Simulation summary

Within r²SCAN+rVV10, NaSnSb [P63mc] is found to have a bulk over shear modulus of 1.66, a longitudinal sound speed of 3.22 km/s, a transverse sound speed of 1.86 km/s, a mean sound speed of 2.07 km/s, a Debye temperature of 196 K and a minimum lattice thermal conductivity of 0.39 W/(m K).
Ba2ZnBiSb [Cmc2_1] was studied in r²SCAN+rVV10, where its bulk over shear modulus equals 1.91, its longitudinal sound speed equals 3.02 km/s, its transverse sound speed equals 1.68 km/s, its mean sound speed equals 1.87 km/s, its Debye temperature equals 167 K and its minimum lattice thermal conductivity equals 0.32 W/(m K).
antifluorite Na2Se was studied in r²SCAN+rVV10, where its bulk over shear modulus equals 1.63, its longitudinal sound speed equals 4.29 km/s, its transverse sound speed equals 2.49 km/s, its mean sound speed equals 2.76 km/s, its Debye temperature equals 279 K and its minimum lattice thermal conductivity equals 0.59 W/(m K).
Zr3PdAl3Ge2 [P-62m] was studied in r²SCAN (remark: metallic, and in good metals electrons carry most of the heat), where its bulk over shear modulus equals 2.77, its longitudinal sound speed equals 5.50 km/s, its transverse sound speed equals 2.71 km/s, its mean sound speed equals 3.05 km/s, its Debye temperature equals 350 K and its minimum lattice thermal conductivity equals 0.90 W/(m K).
Ta2FeRh9 [P4/mmm] was studied in r²SCAN (remark: metallic, and in good metals electrons carry most of the heat), where its bulk over shear modulus equals 1.80, its longitudinal sound speed equals 5.96 km/s, its transverse sound speed equals 3.37 km/s, its mean sound speed equals 3.75 km/s, its Debye temperature equals 461 K and its minimum lattice thermal conductivity equals 1.2 W/(m K).
SnGeSe4 [P-42c] was studied in r²SCAN+rVV10, where its bulk over shear modulus equals 2.26, its longitudinal sound speed equals 2.92 km/s, its transverse sound speed equals 1.54 km/s, its mean sound speed equals 1.73 km/s, its Debye temperature equals 168 K and its minimum lattice thermal conductivity equals 0.36 W/(m K).
ZnMn2CrO6 [P1] was studied in r²SCAN+U, where its bulk over shear modulus equals 2.71, its longitudinal sound speed equals 7.39 km/s, its transverse sound speed equals 3.67 km/s, its mean sound speed equals 4.12 km/s, its Debye temperature equals 571 K and its minimum lattice thermal conductivity equals 1.8 W/(m K).
Within r²SCAN, VMn5Al4 [P4/mmm] (remark: metallic, and in good metals electrons carry most of the heat) is found to have a bulk over shear modulus of 1.43, a longitudinal sound speed of 5.85 km/s, a transverse sound speed of 3.52 km/s, a mean sound speed of 3.89 km/s, a Debye temperature of 481 K and a minimum lattice thermal conductivity of 1.2 W/(m K).
Within r²SCAN, Sr3Sc2O5Se [P4/mmm] is found to have a bulk over shear modulus of 2.13, a longitudinal sound speed of 5.65 km/s, a transverse sound speed of 3.04 km/s, a mean sound speed of 3.39 km/s, a Debye temperature of 396 K and a minimum lattice thermal conductivity of 1.0 W/(m K).
TaCo5Ga4 [P4/mmm] was studied in r²SCAN (remark: metallic, and in good metals electrons carry most of the heat), where its bulk over shear modulus equals 1.89, its longitudinal sound speed equals 5.41 km/s, its transverse sound speed equals 3.01 km/s, its mean sound speed equals 3.36 km/s, its Debye temperature equals 433 K and its minimum lattice thermal conductivity equals 1.2 W/(m K).
When YbAl2 (phase not stated) is measured, the Debye temperature is 233 K (4.2 K, effective value for Yb site, 170Yb Mössbauer recoil-free fraction). Within r²SCAN, C15 YbAl2 (remark: metallic, and in good metals electrons carry most of the heat) is found to have a bulk over shear modulus of 1.27, a longitudinal sound speed of 4.81 km/s, a transverse sound speed of 2.98 km/s, a mean sound speed of 3.29 km/s, a Debye temperature of 361 K and a minimum lattice thermal conductivity of 0.81 W/(m K).
Experimentally, SnTe (Fm-3m) has a longitudinal speed of sound of 3250 m/s (ultrasonic pulse echo), a transverse speed of sound of 1838 m/s, or 1.838 km/s, a mean speed of sound of 2.066 km/s (polycrystal, 295 K, ultrasonic pulse-echo) and a Debye temperature of 130 K (calorimetric, thermodynamic Debye temperature). SnTe [Cmcm] was studied in r²SCAN+rVV10, where its bulk over shear modulus equals 1.60, its longitudinal sound speed equals 2.94 km/s, its transverse sound speed equals 1.72 km/s, its mean sound speed equals 1.90 km/s, its Debye temperature equals 179 K and its minimum lattice thermal conductivity equals 0.35 W/(m K).
Within r²SCAN+rVV10, Y6GaSb2 [P-62m] (remark: metallic, and in good metals electrons carry most of the heat) is found to have a bulk over shear modulus of 1.82, a longitudinal sound speed of 4.46 km/s, a transverse sound speed of 2.51 km/s, a mean sound speed of 2.79 km/s, a Debye temperature of 275 K and a minimum lattice thermal conductivity of 0.58 W/(m K).
Within r²SCAN, Sr4Cu3Ag [Pmm2] (remark: metallic, and in good metals electrons carry most of the heat) is found to have a bulk over shear modulus of 1.90, a longitudinal sound speed of 3.28 km/s, a transverse sound speed of 1.83 km/s, a mean sound speed of 2.03 km/s, a Debye temperature of 197 K and a minimum lattice thermal conductivity of 0.41 W/(m K).
Be2Si2As3P [C2] was studied in r²SCAN, where its bulk over shear modulus equals 1.31, its longitudinal sound speed equals 6.89 km/s, its transverse sound speed equals 4.23 km/s, its mean sound speed equals 4.67 km/s, its Debye temperature equals 528 K and its minimum lattice thermal conductivity equals 1.2 W/(m K).
Within r²SCAN, cubic elpasolite Rb2NaHoF6 is found to have a bulk over shear modulus of 1.77, a longitudinal sound speed of 3.98 km/s, a transverse sound speed of 2.26 km/s, a mean sound speed of 2.51 km/s, a Debye temperature of 291 K and a minimum lattice thermal conductivity of 0.71 W/(m K).
La7PN5 [Cmcm] was studied in r²SCAN (remark: metallic, and in good metals electrons carry most of the heat), where its bulk over shear modulus equals 2.01, its longitudinal sound speed equals 4.96 km/s, its transverse sound speed equals 2.71 km/s, its mean sound speed equals 3.02 km/s, its Debye temperature equals 328 K and its minimum lattice thermal conductivity equals 0.77 W/(m K).
Within r²SCAN+rVV10, C7H14NNaO9P2 [P-1] is found to have a bulk over shear modulus of 2.23, a longitudinal sound speed of 4.86 km/s, a transverse sound speed of 2.57 km/s, a mean sound speed of 2.88 km/s, a Debye temperature of 411 K and a minimum lattice thermal conductivity of 1.3 W/(m K).
Within r²SCAN, KIr4O8 [I4/m] (remark: metallic, and in good metals electrons carry most of the heat) is found to have a bulk over shear modulus of 3.99, a longitudinal sound speed of 4.51 km/s, a transverse sound speed of 1.95 km/s, a mean sound speed of 2.21 km/s, a Debye temperature of 285 K and a minimum lattice thermal conductivity of 0.88 W/(m K).
Within r²SCAN, CaIr4Sn6 [I-42m] (remark: metallic, and in good metals electrons carry most of the heat) is found to have a bulk over shear modulus of 2.07, a longitudinal sound speed of 4.51 km/s, a transverse sound speed of 2.44 km/s, a mean sound speed of 2.73 km/s, a Debye temperature of 292 K and a minimum lattice thermal conductivity of 0.68 W/(m K).
La4C2N5 [C2/m] was studied in r²SCAN (remark: metallic, and in good metals electrons carry most of the heat), where its bulk over shear modulus equals 1.99, its longitudinal sound speed equals 5.94 km/s, its transverse sound speed equals 3.26 km/s, its mean sound speed equals 3.63 km/s, its Debye temperature equals 443 K and its minimum lattice thermal conductivity equals 1.2 W/(m K).
zircon-type SmAsO4 was studied in r²SCAN, where its bulk over shear modulus equals 2.61, its longitudinal sound speed equals 5.94 km/s, its transverse sound speed equals 2.99 km/s, its mean sound speed equals 3.36 km/s, its Debye temperature equals 417 K and its minimum lattice thermal conductivity equals 1.2 W/(m K).
KFeMo2O8 [P-3m1] was studied in r²SCAN+U, where its bulk over shear modulus equals 1.71, its longitudinal sound speed equals 4.56 km/s, its transverse sound speed equals 2.61 km/s, its mean sound speed equals 2.90 km/s, its Debye temperature equals 339 K and its minimum lattice thermal conductivity equals 0.84 W/(m K).
BiNi2O4 [Fd-3m] was studied in r²SCAN+U (remark: metallic, and in good metals electrons carry most of the heat), where its bulk over shear modulus equals 5.17, its longitudinal sound speed equals 5.10 km/s, its transverse sound speed equals 2.00 km/s, its mean sound speed equals 2.27 km/s, its Debye temperature equals 294 K and its minimum lattice thermal conductivity equals 0.96 W/(m K).